DFT results

When the thallium silver telluride TlAg$_{3}$Te$_{2}$ (C2/m, #12) is calculated with GGA-PBE, the net magnetization is 0.00 μB per atom.
We ran r²SCAN on B2 BeCo and found that its formation energy per atom is -0.17 eV atom⁻¹.
When LaCo6Ni6B6 (R-3m) is calculated with r²SCAN, the B$_{0}$ is 216 GPa.
When RuIr3 (Pm-3m) is calculated with GGA-PBEsol, the computed energy band gap is 0.00 eV.
When ScPd$_{2}$Sn intermetallic (Fm$\bar{3}$m, #225) (lattice fixed to that of YPd$_{2}$Sn) is calculated with GGA-PBEsol, the average nearest-neighbour interatomic distance is 2.898 Å and the average distance from the Sc site to its 8 nearest neighbors is 2.898 Å.
When Rb3Na2H5 (Immm) is calculated with HSE, the computed direct band gap is 3.63 eV.
When Li8V2O9 (P-1) is calculated with r²SCAN, the formation energy per atom is -2.41 eV atom⁻¹.
Measurements on GeS2 (amorphous) find a refractive index of 2.1635 (at 532 nm). When GeS$_{2}$ (germanium disulphide) (Pmc2$_{1}$, #26) is calculated with r²SCAN+rVV10 with independent particles and HSE06's gap, at long wavelengths, the static birefringence Δn (IPA) is 0.068 and the zero-frequency IPA refractive index n(0) is 2.38.
When SbSeBr (Pnma) is calculated with an independent-particle absorption spectrum (r²SCAN, shifted to HSE06's gap), the high-frequency dielectric constant ε$_{∞}$ in the independent-particle approximation is 9.22, the spread in the absorption edge across light polarizations is 0.22 eV and the computed blueshift of the optical absorption onset from the electronic band gap is 0.36 eV.
When an atomically thin sheet of AlOCl (aluminum chloride oxide) (Pmmn, #59) (2L) is calculated with r²SCAN+D3(BJ), the cleaving energy is 0.25 J/m2.
When Rb$_{3}$AuSn$_{4}$ intermetallic (Pmmn, #59) is calculated with r²SCAN, the formation energy per atom is -0.39 eV atom⁻¹.
When I-Cu2WS4 (I-42m) is calculated with r²SCAN, the computed direct band gap is 2.03 eV.
When the magnesium zinc oxide MgZn$_{5}$O$_{6}$ (P3m1, #156) is calculated with r²SCAN, the formation energy per atom is -1.84 eV atom⁻¹.
When aluminogermanate sodalite Al$_{3}$Ge$_{3}$INa$_{4}$O$_{12}$ is calculated with r²SCAN, the theoretical density is 3.05 g/cm^3, the signed distance to the hull of all other phases (positive above) is -17 meV atom⁻¹ and the cohesion energy is 5.07 eV atom⁻¹.
Experimentally, NaCl (Fm-3m) has a volume of 21.99 Å³/atom (293 K, diffraction). We ran r²SCAN+rVV10 on rock-salt NaCl (Fm$\bar{3}$m, #225) and found that its mean atomic volume is 21.6 A^3/atom.
When the strontium vanadium nitride SrVN$_{2}$ (P4/nmm, #129) is calculated with r²SCAN, the largest atomic magnetic moment is 0.64 Bohr magnetons, the μ_0M_s is 0.00 T and the energy gain of the FM state over the most stable alternative spin configuration is -15 meV per magnetic atom.